Simulation summary

Task: estimate the HSE06 hybrid DFT result for SrCaVF6 [P-31c].
Answer: magnitude of the largest V magnetic moment within atomic spheres 2.29 μ_B

Q: What does HSE06 hybrid DFT give for SrBi3Fe3TiO12 [R3]?
A: The magnitude of the largest Fe magnetic moment within atomic spheres is 4.00 μ_B and the magnitude of the largest O magnetic moment within atomic spheres is 0.12 μ_B.

Task: estimate the HSE06 hybrid DFT result for Ag2Mn3Br8 [R-3m].
Answer: magnitude of the largest Mn magnetic moment within atomic spheres 4.56 μ_B

Q: What does HSE06 hybrid DFT give for thallium manganese fluoride (TlMnF3) [Pm-3m]?
A: The magnitude of the largest Mn magnetic moment within atomic spheres is 4.27 μ_B.
Measurements on TlMnF3 (Pm-3m) find an ordered moment of 4.9 μB (for Mn, neutron powder diffraction).

Task: estimate the HSE06 hybrid DFT result for NaV4O10 [P-1].
Answer: magnitude of the largest V magnetic moment within atomic spheres 0.65 μ_B

Task: estimate the HSE06 hybrid DFT result for Li3MnFeO6 [C2].
Answer: magnitude of the largest Fe magnetic moment within atomic spheres 2.70 μ_B and magnitude of the largest Mn magnetic moment within atomic spheres 2.60 μ_B

Q: What does HSE06 hybrid DFT give for CuMg2Cl6 [C2/m]?
A: The magnitude of the largest Cu magnetic moment within atomic spheres is 0.70 μ_B.

Task: estimate the HSE06 hybrid DFT result for Sr4Ca4Mn5Fe3O24 [P1].
Answer: magnitude of the largest Fe magnetic moment within atomic spheres 3.54 μ_B and magnitude of the largest Mn magnetic moment within atomic spheres 2.74 μ_B

Task: estimate the HSE06 hybrid DFT result for Cs2LiCeCl6 elpasolite.
Answer: magnitude of the largest Ce magnetic moment within atomic spheres 0.98 μ_B

Q: What does HSE06 hybrid DFT give for Rb3Zn2VF9 [P-3m1]?
A: The magnitude of the largest V magnetic moment within atomic spheres is 2.30 μ_B.

Q: What does HSE06 hybrid DFT give for Au2Cl3 [Fdd2]?
A: The magnitude of the largest Au magnetic moment within atomic spheres is 0.27 μ_B and the magnitude of the largest Cl magnetic moment within atomic spheres is 0.11 μ_B.

Q: What does HSE06 hybrid DFT give for La4CoO8 [C2/c]?
A: The magnitude of the largest Co magnetic moment within atomic spheres is 0.94 μ_B.

Q: What does HSE06 hybrid DFT give for Cs3CdMn2Cl9 [P-3m1]?
A: The magnitude of the largest Mn magnetic moment within atomic spheres is 4.49 μ_B.

Q: What does HSE06 hybrid DFT give for Y2NiMnO6 [C2/m]?
A: The magnitude of the largest Mn magnetic moment within atomic spheres is 2.70 μ_B and the magnitude of the largest Ni magnetic moment within atomic spheres is 1.66 μ_B.
As measured, Y2NiMnO6 (P21/c) has an ordered moment of 3.12 μB (for Mn, 10 K, neutron powder diffraction) and an ordered moment of 1.77 μB (for Ni, 10 K, neutron powder diffraction).

Task: estimate the HSE06 hybrid DFT result for CaAgF6 [P-1].
Answer: magnitude of the largest Ag magnetic moment within atomic spheres 0.37 μ_B and magnitude of the largest F magnetic moment within atomic spheres 0.22 μ_B

Task: estimate the HSE06 hybrid DFT result for La6CoBr10 [P-1].
Answer: magnitude of the largest Co magnetic moment within atomic spheres 1.48 μ_B and magnitude of the largest La magnetic moment within atomic spheres 0.13 μ_B

Task: estimate the HSE06 hybrid DFT result for K2Fe2O(AsO4)2 [Pnma].
Answer: magnitude of the largest Fe magnetic moment within atomic spheres 3.99 μ_B and magnitude of the largest O magnetic moment within atomic spheres 0.14 μ_B

Q: What does HSE06 hybrid DFT give for CsAgF5 [Immm]?
A: The magnitude of the largest Ag magnetic moment within atomic spheres is 0.29 μ_B.

Q: What does HSE06 hybrid DFT give for Ra2CaPaO6 [C2/m]?
A: The magnitude of the largest O magnetic moment within atomic spheres is 0.18 μ_B.

Task: estimate the HSE06 hybrid DFT result for Cr(NH3)2F3 [C2/m].
Answer: magnitude of the largest Cr magnetic moment within atomic spheres 2.41 μ_B

Q: What does HSE06 hybrid DFT give for Li5Nb6O18 [P1]?
A: The magnitude of the largest O magnetic moment within atomic spheres is 0.76 μ_B.

Task: estimate the HSE06 hybrid DFT result for Ca2CrRuO6 [C2/m].
Answer: magnitude of the largest Cr magnetic moment within atomic spheres 2.34 μ_B, magnitude of the largest Ru magnetic moment within atomic spheres 1.58 μ_B and magnitude of the largest O magnetic moment within atomic spheres 0.12 μ_B

Q: What does HSE06 hybrid DFT give for Am2Ti3O8 [C2/m]?
A: The magnitude of the largest Am magnetic moment within atomic spheres is 5.85 μ_B and the magnitude of the largest Ti magnetic moment within atomic spheres is 0.20 μ_B.

Task: estimate the HSE06 hybrid DFT result for FeRh2IrO8 [Cmmm].
Answer: magnitude of the largest Fe magnetic moment within atomic spheres 3.99 μ_B, magnitude of the largest Rh magnetic moment within atomic spheres 0.50 μ_B and magnitude of the largest O magnetic moment within atomic spheres 0.19 μ_B